crystal, space group, system, method, remark, result, measured
ordered CdTe0.2S0.8, I-4m2, -, HSE06, -, theoretical minimum direct band gap 1.38 eV; mass density 4.98 g/cm³; formation energy with respect to competing phases 25 meV/atom, "CdTe0.2S0.8 (alloy, wurtzite, P63mc): optical gap = 2.0 eV (film, direct allowed transition, optical transmission)"
Mg(SH)Cl, P63mc, -, HSE06, -, theoretical minimum direct band gap 4.83 eV, -
TbYO2(OH)2, Pm, -, HSE06, 4f levels left out, theoretical minimum direct band gap 5.76 eV, -
Na3Dy2YTe6, C2/m, -, r2SCAN+rVV10, 4f levels left out, theoretical minimum direct band gap 2.08 eV; theoretical Eg^SOC 1.15 eV; theoretical minimum vertical band gap in the presence of SOC 1.94 eV, -
Mg2CoO4, Fd-3m, -, HSE06, -, theoretical minimum direct band gap 2.58 eV, -
BaSrSiO4, Pnma, -, HSE06, -, theoretical minimum direct band gap 5.05 eV; theoretical Eg^SOC 5.04 eV; mass density 4.31 g/cm³; formation energy with respect to competing phases 42 meV/atom, -
Cs12Pb12B12Se37, P1, -, HSE06, -, theoretical minimum direct band gap 2.72 eV; theoretical Eg^SOC 2.40 eV, -
Zr3(P2S6)2S2, C2/m, -, HSE06, -, theoretical minimum direct band gap 1.33 eV, -
wurtzite CdS, P63mc, on the r2SCAN+rVV10 structure, B3LYP, -, theoretical minimum direct band gap 2.47 eV, band gap = 2.42 eV (hexagonal)
CaCu2F8, I422, -, HSE06, -, theoretical minimum direct band gap 4.00 eV; theoretical Eg^SOC 3.83 eV, -
Tl2ZnI4, P21, -, HSE06, -, theoretical minimum direct band gap 3.55 eV; theoretical Eg^SOC 3.00 eV; theoretical minimum vertical band gap in the presence of SOC 3.06 eV, -
K3Cu2MgCl9, P-3m1, -, HSE06, -, theoretical minimum direct band gap 1.07 eV, -
BaTiO3, P63/mmc, -, HSE06, -, theoretical minimum direct band gap 3.32 eV; theoretical Eg^SOC 3.31 eV, "BaTiO3 (P4mm): smallest direct gap = 3.05 eV (298 K, optical absorption); BaTiO3 (perovskite, P4mm): band gap = 3.3 eV (approximate)"
Rb3Rh2O6, R-3, -, HSE06, -, theoretical minimum direct band gap 0.45 eV, -
YGeF7, P21, -, HSE06, -, theoretical minimum direct band gap 8.60 eV; theoretical Eg^SOC 8.60 eV, -
Th2Se5, Pbcn, on the r2SCAN structure, HSE06 with spin-orbit coupling, -, theoretical minimum direct band gap 1.40 eV, -
CrTc2O2F7, C2/c, -, HSE06, -, theoretical minimum direct band gap 2.34 eV; mass density 4.29 g/cm³; formation energy with respect to competing phases 2 meV/atom, -
BaSrTiS4, P21/m, -, HSE06, -, theoretical minimum direct band gap 3.15 eV; theoretical Eg^SOC 3.13 eV, -
Mn2O(BO3), P21/c, -, r2SCAN+U, -, theoretical minimum direct band gap 1.33 eV, -
orthorhombic CuGeO3, Pmma, -, B3LYP, -, theoretical minimum direct band gap 4.33 eV, "CuGeO3 (dehydrated dioptase type, R-3): band gap = 3.47 eV (powder, 300 K, UV-VIS reflectance)"
Cs3Sr2I2Cl5, I4/mmm, -, HSE06, -, theoretical minimum direct band gap 5.26 eV; theoretical Eg^SOC 4.94 eV; theoretical minimum vertical band gap in the presence of SOC 4.94 eV, -
CaFeV(P2O7)2, P1, -, HSE06, -, theoretical minimum direct band gap 2.80 eV, -
Pb2ZnO3, Cmc21, -, HSE06, -, theoretical minimum direct band gap 3.64 eV; theoretical Eg^SOC 3.45 eV; mass density 7.55 g/cm³; formation energy with respect to competing phases 36 meV/atom, -
RbBiF4, Ama2, -, HSE06, -, theoretical minimum direct band gap 6.31 eV, -